Calculated properties

Compound; Symmetry; Case; Method; Remark; Result; expt.
AuNa2K3O2Te; P-4m2, #115; biaxially strained by +1% in the (001) plane; DFT (PBEsol); -; cell volume per atom 26.9 Å^3/atom; -
PdV2N; Pmmn, #59; -; r2SCAN meta-GGA; -; bulk modulus 211 GPa; -
In3Nb4Y2C3; C2/c, #15; -; r2SCAN meta-GGA; -; "In 5p-band center vs. EF (occupied states) -3.03 eV; C 2p electron count per atom (filled states) 3.2; C 2p-band center vs. EF (occupied states) -3.89 eV"; -
In5AuTe8; C2, #5; 300 K; r²SCAN+rVV10; -; "frequency at 50% cumulative lattice thermal conductivity 19 1/cm; frequency at 90% cumulative lattice thermal conductivity 53 1/cm"; -
iron(II) ultraphosphate (FeP4O11); P2_1/c, #14; -; r²SCAN+U; -; "mean Bader atomic volume of iron 9.7 Å3; mean Bader atomic volume of phosphorus 2.9 Å3; mean Bader atomic volume of oxygen 16.6 Å3"; -
AuCa2C8; C2/m, #12; -; r2SCAN meta-GGA; -; computed band gap 0.00 eV; -
Mn2CrO4; P-1; -; r²SCAN+U; -; "electron effective mass me* (10° off the b-axis) 1.4 m_e; electron mass 15° off the [10−1] direction 2.8 m_e; electron mass 22° off the [1−11] direction 4.8 m_e"; -
InSbS4; P2/m, #10; -; HSE06+D3; -; lowest ω_opt(Γ) (< 0 if imaginary) 73.10 1/cm; -
GaHg2CuS4; I-4, #82; Cu on the Ga site, growth conditions giving the lowest defect formation energy; r²SCAN with HSE06 band edges; further charges may be stable; "formation energy at the VBM for charge state -1 1.06 eV; formation energy at the VBM for charge state -2 2.15 eV"; -
Ba2MgBiSb; Cmc21; -; r²SCAN+rVV10 and r²SCAN; -; "k²_max (thickness-shear mode) 10.4 %; largest thin-film piezoelectric coefficient e31,f 0.68 C m⁻²; energy-harvesting figure of merit FOM_max 3.2 GPa"; -
Sm2O2CN2; P-3m1, #164; N self-interstitial; r²SCAN with HSE06 band edges; further charges may be stable; number of unpaired electrons (q = -3) 0.00; -
NdSe2(100) (P2_1/c) grown on Si(100) (Fd-3m); -; -; r²SCAN+rVV10 with HSE06 band edges; 4f levels left out; "valence-band offset (NdSe2 minus Si) 0.236 eV; conduction-band offset (NdSe2 minus Si) -0.436 eV"; -
Ba4BiTe2; I41/amd; -; r²SCAN+rVV10; -; cell volume per atom 46.1 Å^3/atom; -
Rb4Fe2O5; C2/c; at 300 K; r²SCAN+U; -; "frequency below which phonons contribute 50% of κL in 100 nm grains 40 1/cm; frequency below which phonons contribute 90% of κL in 100 nm grains 323 1/cm"; -
VCa2O4; P2_1/c, #14; -; r²SCAN+U; -; cell volume per atom 13.2 Å^3/atom; -
TiBe; Pm-3m; electrons; r²SCAN+SOC; The undoped crystal's own electrons and holes change the coefficient by 10 μV/K or more up to 10²¹ per cm³ at 300 K, up to 10²¹ at 600 K and up to 10²¹ at 900 K, and the second set's often at heavier doping and lower temperature too. Those values, of which some even have their sign reversed, hang on the overlap, and on giving electrons and holes the same relaxation time. HSE06 gives these bands no gap; peak τ-scaled power factor σS²/τ at 900 K 0.0074 ×10¹⁰ W/(m K² s); -
VAlO3; Pnma, #62; -; r²SCAN+U; -; CBM effective mass 2.50 m_e; -
(010) Rb2GeP2 surface; Ibam, #72; -; r²SCAN+rVV10; -; E_vac − E_VBM 2.51 eV; -
Ag5Ti2; I4/mmm, #139; -; r2SCAN meta-GGA; -; "stiffness matrix element C11 177 GPa; stiffness matrix element C12 57.6 GPa; stiffness matrix element C13 96.4 GPa; stiffness matrix element C33 139 GPa; stiffness matrix element C44 55.2 GPa; stiffness matrix element C66 23.2 GPa"; -
C6H9ClN2; P-1, #2; -; r²SCAN+rVV10; -; cell volume per atom 9.4 Å^3/atom; volume 10.30 Å³/atom (296 K, diffraction)
Cd3Tl3Zr; R3m, #160; 2/2 superlattice; r2SCAN meta-GGA; -; cell volume per atom 25.5 Å^3/atom; -
Co3ZrB2; P6/mmm, #191; -; r2SCAN meta-GGA; -; main Raman peak position 524 1/cm; -
AgPd2IrSc4; R-3m, #166; -; r2SCAN meta-GGA; metallic, and in good metals electrons carry most of the heat; "bulk-to-shear modulus ratio 2.66; longitudinal sound velocity vL 4.77 km/s; shear-wave speed cs 2.39 km/s; mean acoustic wave velocity 2.68 km/s; Debye temperature TD 304 K; minimum lattice thermal conductivity 0.77 W m-1 K-1"; -
Y12Fe6Ge; Im-3; -; r2SCAN meta-GGA; -; Fermi-level density of states 0.88 per eV per atom; -
Pd5Mg; Cmmm, #65; at 4.5 GPa; r2SCAN meta-GGA; -; lowest ω_opt(Γ) (< 0 if imaginary) 122.7 1/cm; -
La3Rh2Cu2Si4; Immm; -; r2SCAN meta-GGA; -; "mean Bader atomic volume of lanthanum 21.1 Å3; mean Bader atomic volume of rhodium 23.6 Å3; mean Bader atomic volume of copper 14.8 Å3; mean Bader atomic volume of silicon 18.9 Å3"; -
IrFeZnO6; P-31c, #163; -; r²SCAN+SOC; -; "MAE per unit volume 13.9 MJ/m³; E_MAE 4.2 meV per magnetic atom"; -
Na2HOCl; P4mm, #99; -; rVV10; -; "Voigt–Reuss–Hill shear modulus 15.53 GPa; modulus of elasticity (Hill average) 39.45 GPa; C11 60.97 GPa; C12 35.54 GPa; C13 12.66 GPa"; -
AgCeKS3; Cmcm, #63; -; r²SCAN+rVV10; -; "minimum Ag–S interatomic distance 2.47 Å; minimum Ce–S interatomic distance 2.75 Å; minimum K–S interatomic distance 3.17 Å"; -
(010) ordered Mg0.75Zn0.25O surface; Pmn2_1, #31; -; r²SCAN+rVV10; -; E_vac − E_VBM 6.00 eV; -
As2STeSe; P2/m, #10; -; r²SCAN+rVV10; without LO-TO splitting; highest Γ-point phonon frequency 249 1/cm; -
CuGeO3; R-3; -; r2SCAN meta-GGA; -; heat capacity per unit mass at constant volume and 298 K 0.493 J/(g K); -